compound & symmetry & system & theory & remark & highest optical phonon frequency at Γ [1/cm] & measured \\
\hline
C$_2$H$_4$O$_2$SSe & Pc & at p = 6 GPa & PET-OMat-S+D3(BJ) (machine-learned potential) & without LO-TO splitting & 3177 & - \\
sulvanite-type VCu$_3$Te$_4$ & P$\bar{4}$3m & - & r²SCAN+rVV10 & without LO-TO splitting & 294 & - \\
ThTl$_3$F$_7$ & Cmcm & - & DFT-r2SCAN & without LO-TO splitting & 473 & - \\
ZrRh2Li & P4/mmm & +3.6% shear strain between [110] and [001] & HSE12 & without LO-TO splitting & 455 & - \\
InS & P$\bar{6}$m2 & - & r²SCAN+rVV10 & without LO-TO splitting & 296 & InS (Pnnm): highest zone-centre phonon = 317.6 cm⁻¹ (single crystal, 300 K, Raman scattering) \\
NiMo$_2$Si$_2$ & P4/mbm & - & DFT-PBEsol & without LO-TO splitting & 525 & - \\
GaLiY & C2/m & - & SevenNet-0 (machine-learned potential) & doubtful: it relaxed to a cell whose proportions differ from the given one's by over 8%; without LO-TO splitting & 371 & - \\
Hf3Zn & P4/mmm & - & DFT-PBEsol & without LO-TO splitting & 170 & - \\
SiO$_2$ & Cmc2$_1$ & - & DFT-r2SCAN & without LO-TO splitting & 1239 & SiO2 (P42/mnm): highest zone-centre phonon = 966.2 cm⁻¹ (Raman) \\
LaLiTe$_2$ & R$\bar{3}$m & - & DFT-PBEsol & without LO-TO splitting & 202 & - \\
YKP$_4$O$_{12}$ & P2$_1$ & - & DFT-r2SCAN & without LO-TO splitting & 1336 & - \\
Ca$_4$N$_2$ClI & R$\bar{3}$m & - & PET-OMat-S+D3(BJ) (machine-learned potential) & without LO-TO splitting & 489 & - \\
FeCsI$_3$ & C2/c & - & r²SCAN+U+rVV10 & without LO-TO splitting & 181 & - \\
half-Heusler TiPtGe & F-43m & -3% biaxial strain in the (110) plane & DFT-r2SCAN & without LO-TO splitting & 275 & - \\
PdGeF$_6$ & R$\bar{3}$ & - & DFT-r2SCAN & without LO-TO splitting & 639 & - \\
ZnHgCdS$_3$ & Imm2 & - & PET-OMAD-S (machine-learned potential) & without LO-TO splitting & 295 & - \\